LiCaCuF6 in R-3 by DFT-r2SCAN → volume 12.3 Å3/atom
rock-salt magnesium monosulfide in Fm-3m, 10 GPa by PW91 → volume 16.1 Å3/atom; vs lab value: MgS (Fm-3m) at ambient pressure: volume 17.61 Å³/atom (diffraction)
C1 Co4 Fe4 in I4/mmm by DFT-r2SCAN → volume 10.9 Å3/atom
CaAg2Tl in Pmma by DFT-r2SCAN → volume 23.6 Å3/atom
H2 Ta2 W1 in I4/mmm by DFT-r2SCAN → volume 11.5 Å3/atom
B1 La1 Mg1 N1 in P4/nmm by DFT-PBE → volume 15.9 Å3/atom
S3 Se1 Ta1 W1 in P3m1, biaxial ε∥ = +0.5%, (0001) plane by PBE+D3(BJ) → volume 18.8 Å3/atom
Cd1 Na1 Sb3 in Cmc21 by r2SCAN+rVV10 → volume 30.8 Å3/atom
rock-salt lead monotelluride in Fm-3m by DFT-r2SCAN → volume 34.7 Å3/atom; vs lab value: volume 33.60 Å³/atom (diffraction)
Mg3 Mn2 Na5 Se10 in C2/m by DFT-PBEsol → volume 21.4 Å3/atom
Ba2 O6 Ta1 Tl1 in I4/m by DFT-r2SCAN → volume 14.9 Å3/atom
EuSiN2 in P21/c by DFT-PBE → volume 13.7 Å3/atom
VOsSi in Pnma by DFT-r2SCAN → volume 13.9 Å3/atom
Ag2 Ni1 Rh1 in P4/mmm by DFT-PBEsol → volume 14.3 Å3/atom
Cr4F11 in C2/c by DFT-r2SCAN → volume 13.4 Å3/atom
Al6 Fe2 Ru1 in C222 by DFT-r2SCAN → volume 13.3 Å3/atom
B30 Ba6 Na23 in P4/mmm by DFT-r2SCAN → volume 22.2 Å3/atom
Mg1 O4 Rb2 Si1 in Pc by DFT-PBE → volume 16.6 Å3/atom
Ca1 P2 Se6 Sn1 in Pc by DFT-r2SCAN → volume 25.9 Å3/atom
Cs1 S2 Y1 in P63/mmc by DFT-r2SCAN → volume 29.1 Å3/atom
F3 La3 O3 Sb1 in R3m by r2SCAN+rVV10 → volume 17.9 Å3/atom
Cs3 Cu8 Se6 in C2/m by DFT-r2SCAN → volume 22.5 Å3/atom; vs lab value: volume 22.98 Å³/atom (diffraction)
Br3 Cl2 La1 O4 in C2/m by DFT-r2SCAN → volume 21.0 Å3/atom
rock-salt SrTe in Fm-3m by DFT (LDA) → volume 34.9 Å3/atom
ordered Ge0.75Si0.25O2 in R-3, biaxial ε∥ = -1.2%, (0001) plane by SevenNet-l3i5 (machine-learned potential) → volume 8.5 Å3/atom
wurtzite carborundum, uniaxial [0001] strain of -2.4% by revPBE → volume 10.5 Å3/atom; vs lab value: unstrained SiC (P63mc): volume 10.34 Å³/atom (diffraction)
Bi1 K1 Te4 Zn2 in P-3m1 by DFT-HSE06 → volume 33.2 Å3/atom
KSnBr3 in Cmcm by r2SCAN+rVV10 → volume 32.9 Å3/atom
B2 RuGa in Pm-3m by PET-MAD-S 1.6 (machine-learned potential) → volume 13.5 Å3/atom; vs lab value: volume 13.64 Å³/atom (diffraction)
Be2 O5 U1 in R-3m by r2SCAN+rVV10 → volume 11.3 Å3/atom
spinel cadmium aluminum oxide in Fd-3m by DFT-PBEsol → volume 10.6 Å3/atom
CuIr3 in Pm-3m by PET-MAD-S 1.6 (machine-learned potential) → volume 13.8 Å3/atom